crystal, symmetry, system, experiment, method, remark, result
orthorhombic Pt₃Ru₅, Pmm2, "neutral Ru vacancy (site 1 of 5), supercell of 32 atoms", -, DFT-PBE, -, mean radial displacement of the defect's first coordination shell (positive outward) -0.014 angstrom; maximum change in position of a host atom 0.060 angstrom
trigonal zirconium tungstate (ZrW₂O₈), P3̄m1, -, "ZrW2O8 (P213): highest zone-centre phonon = 1030 cm⁻¹ (powder, 298 K, Raman)", DFT-r2SCAN, -, frequency of the highest optical mode at q = 0 neglecting LO–TO splitting 1047 cm^-1; position of the strongest Raman peak between 700 and 1400 cm⁻¹ 784 cm^-1; Raman efficiency of the most intense line between 700 and 1400 cm⁻¹ 425.1 10⁻⁹ per cm and steradian; total Raman scattering efficiency in the 700–1400 cm⁻¹ range (excluding LO modes) 617.6 10⁻⁹ per cm and steradian; area of the dominant Raman band in the 700–1400 cm⁻¹ window normalised to the whole-spectrum area 49 %
trigonal CaO₃Tl₄, P3m1, -, -, r2SCAN+rVV10, -, formation energy per atom -1.3 eV/atom
alpha-calcium pentafluoroaluminate, -, -, -, DFT-r2SCAN, -, theoretical band gap Eg 8.2 eV
orthorhombic Be₂Te₂Zr₇, Imm2, -, -, DFT-r2SCAN, -, density 6.51 g/cm³; E_coh 5.17 eV/atom; electronic DOS g(EF) 0.83 per eV per atom
trigonal Na₂O₃P, P3̄1m, -, -, r2SCAN+rVV10, -, density 2.95 g/cm³; energy relative to competing phases 1 meV atom⁻¹; E_coh 4.74 eV/atom
trigonal Au₃KS₂, P3̄m1, -, -, r2SCAN+rVV10, -, formation energy per atom -0.4 eV/atom
hcp scandium, -, -4.5% uniaxial strain parallel to [0001], -, PET-OMAD-S (machine-learned potential), -, wavenumber of the lowest-lying optical phonon at the Brillouin zone centre (negative if imaginary) 139.9 cm^-1
ZnO, F-43m, +1% biaxial strain in the (001) plane, unstrained ZnO (P63mc): electron mass = 0.28 m_e (density-of-states), DFT-PBE, -, electron band mass 0.13 mₑ
tetragonal CaPb, P4/mmm, -, -, DFT-r2SCAN, -, atomic volume 29 A^3/atom
LuTiN2, P4/mmm, -, -, PET-OMAD-S (machine-learned potential), -, transverse wave speed cT in a polycrystalline solid 4.324 km/s; Debye temperature from elastic constants 638.7 K
tetragonal ordered MgTe₀.₅S₀.₅, P4₁2₁2, -, -, DFT-PBE, -, atomic volume 29 A^3/atom
tetragonal IrNa₂P, P4/nmm, -, -, DFT-r2SCAN, -, density 4.78 g/cm³; energy relative to competing phases 20 meV atom⁻¹; E_coh 3.60 eV/atom; electronic DOS g(EF) 0.38 per eV per atom
orthorhombic MoSeTe, Pnma, "ultrathin sheet, 3 ML", -, r2SCAN+D3(BJ), -, energy of cleavage 0.4 J/m^2
ClKO₃ phase II, R3m, -, ClKO3 (P21/m): highest zone-centre phonon = 982 cm⁻¹ (Raman), DFT-PBEsol, without LO-TO splitting, top zone-centre optical mode 899 cm^-1
tetragonal ordered CsI₀.₇₅Cl₀.₂₅, P4/mmm, -, -, "a learned potential, quasi-harmonic to first order, on a structure that the potential relaxed and DFT didn't", -, orientationally averaged coefficient of linear thermal expansion α at 300 K from a machine-learned interatomic potential 43.2 ppm/°C; Grüneisen parameter γ at 300 K (MLIP) 2.10; thermal pressure coefficient at 300 K from a machine-learning potential 2.02 MPa/K; a-axis CTE at 300 K (MLIP) 45.1 ppm/°C; linear thermal expansion coefficient along the b axis at 300 K from a machine-learned potential 45.1 ppm/°C; MLIP-predicted c-axis CTE at 300 K 39.5 ppm/°C